antifluorite Li2S [Fm-3m] (+1.2% biaxial strain in the (111) plane) was studied in PBEsol, where its Voigt-Reuss-Hill Poisson ratio ν_VRH equals 0.174, its polycrystalline longitudinal sound velocity equals 7.059 km/s, its S-wave velocity of the polycrystalline material equals 4.435 km/s and its Debye temperature Θ_D from the average sound velocity equals 584.9 K. Within PBEsol, pyrite-type RhTe2 is found to have a Voigt-Reuss-Hill Poisson ratio ν_VRH of 0.284, a polycrystalline longitudinal sound velocity of 4.610 km/s, a S-wave velocity of the polycrystalline material of 2.533 km/s and a Debye temperature Θ_D from the average sound velocity of 299.4 K. Within r2SCAN, Li [Fm-3m] is found to have a Voigt-Reuss-Hill Poisson ratio ν_VRH of 0.321. In experiments on Li (bcc, Im-3m), the Poisson's ratio is 0.36. zincblende ZnSe [F-43m] was studied in PBEsol, where its Voigt-Reuss-Hill Poisson ratio ν_VRH equals 0.310, its polycrystalline longitudinal sound velocity equals 4.405 km/s, its S-wave velocity of the polycrystalline material equals 2.312 km/s and its Debye temperature Θ_D from the average sound velocity equals 273.5 K. Experimentally, it has a Poisson's ratio of 0.28 (zinc blende), a longitudinal speed of sound of 4.58 km/s, a transverse speed of sound of 2.46 km/s and a Debye temperature of 275 K (low-temperature limit). Within PBEsol, Cs2AgBiBr6 [Fm-3m] is found to have a Voigt-Reuss-Hill Poisson ratio ν_VRH of 0.340, a polycrystalline longitudinal sound velocity of 2.806 km/s, a S-wave velocity of the polycrystalline material of 1.380 km/s and a Debye temperature Θ_D from the average sound velocity of 141.0 K. laurite (RuS2) was studied in PBEsol, where its Voigt-Reuss-Hill Poisson ratio ν_VRH equals 0.226, its polycrystalline longitudinal sound velocity equals 7.692 km/s, its S-wave velocity of the polycrystalline material equals 4.579 km/s and its Debye temperature Θ_D from the average sound velocity equals 619.2 K. Within LDA, antifluorite Na2O is found to have a Voigt-Reuss-Hill Poisson ratio ν_VRH of 0.240, a polycrystalline longitudinal sound velocity of 6.401 km/s, a S-wave velocity of the polycrystalline material of 3.744 km/s and a Debye temperature Θ_D from the average sound velocity of 521.8 K. Within PBEsol, α-Sn is found to have a Voigt-Reuss-Hill Poisson ratio ν_VRH of 0.280, a H_V (empirical estimate) of 3.263 GPa, a polycrystalline longitudinal sound velocity of 3.543 km/s, a S-wave velocity of the polycrystalline material of 1.959 km/s and a Debye temperature Θ_D from the average sound velocity of 198.6 K. In experiments on it, the Debye temperature is 210 K (gray). In experiments on Sn (I41/amd), the Vickers hardness is 7 kgf/mm² (microhardness) and the transverse speed of sound is 1.67 km/s (293 K, isotropic solid). In experiments on Sn (beta (white tin), I41/amd), the Poisson's ratio is 0.33. In experiments on Sn (white, I41/amd), the longitudinal speed of sound is 3.3 km/s (298 K). B1 NaCl was studied in r2SCAN+rVV10, where its Voigt-Reuss-Hill Poisson ratio ν_VRH equals 0.232. Experimentally, it has a Poisson's ratio of 0.25 (rock salt). zincblende CuI was studied in PET-OMAD-S (machine-learned potential), where its Voigt-Reuss-Hill Poisson ratio ν_VRH equals 0.359, its polycrystalline longitudinal sound velocity equals 3.395 km/s, its S-wave velocity of the polycrystalline material equals 1.593 km/s and its Debye temperature Θ_D from the average sound velocity equals 179.2 K. In experiments on it, the longitudinal speed of sound is 2.797 km/s (zincblende, single crystal, 300 K, Hill average of single-crystal constants, ultrasonic pulse) and the Debye temperature is 181 K (zincblende). Nb3Sb [Pm-3n] was studied in PET-OMAD-S (machine-learned potential), where its Voigt-Reuss-Hill Poisson ratio ν_VRH equals 0.286, its polycrystalline longitudinal sound velocity equals 5.467 km/s, its S-wave velocity of the polycrystalline material equals 2.995 km/s and its Debye temperature Θ_D from the average sound velocity equals 379.5 K. Experiment gives Nb3Sb (Pm-3n) a Debye temperature of 345 K (by calorimetry). Within PBEsol, antifluorite Li2O (2.5 GPa) is found to have a Voigt-Reuss-Hill Poisson ratio ν_VRH of 0.178, a polycrystalline longitudinal sound velocity of 9.638 km/s, a S-wave velocity of the polycrystalline material of 6.032 km/s and a Debye temperature Θ_D from the average sound velocity of 996.8 K. Within PET-OMAD-S (machine-learned potential), B3 BeSe is found to have a Voigt-Reuss-Hill Poisson ratio ν_VRH of 0.224, a polycrystalline longitudinal sound velocity of 5.774 km/s, a S-wave velocity of the polycrystalline material of 3.444 km/s and a Debye temperature Θ_D from the average sound velocity of 442.3 K. face-centered cubic Ag was studied in PBEsol, where its Voigt-Reuss-Hill Poisson ratio ν_VRH equals 0.364, its polycrystalline longitudinal sound velocity equals 3.935 km/s, its S-wave velocity of the polycrystalline material equals 1.819 km/s and its Debye temperature Θ_D from the average sound velocity equals 239.0 K. Measurements on Ag (Fm-3m) find a Poisson's ratio of 0.37 (polycrystal, 295 K), a longitudinal speed of sound of 3600 m/s (typical value), a transverse speed of sound of 1660 m/s and a Debye temperature of 220 K (fcc). B3 BeS was studied in PBEsol, where its Voigt-Reuss-Hill Poisson ratio ν_VRH equals 0.223, its polycrystalline longitudinal sound velocity equals 8.776 km/s, its S-wave velocity of the polycrystalline material equals 5.242 km/s and its Debye temperature Θ_D from the average sound velocity equals 713.8 K. rock-salt CaS [Fm-3m] (+0.75% biaxial strain in the (001) plane) was studied in PBEsol, where its Voigt-Reuss-Hill Poisson ratio ν_VRH equals 0.217, its polycrystalline longitudinal sound velocity equals 6.537 km/s, its S-wave velocity of the polycrystalline material equals 3.932 km/s and its Debye temperature Θ_D from the average sound velocity equals 457.9 K.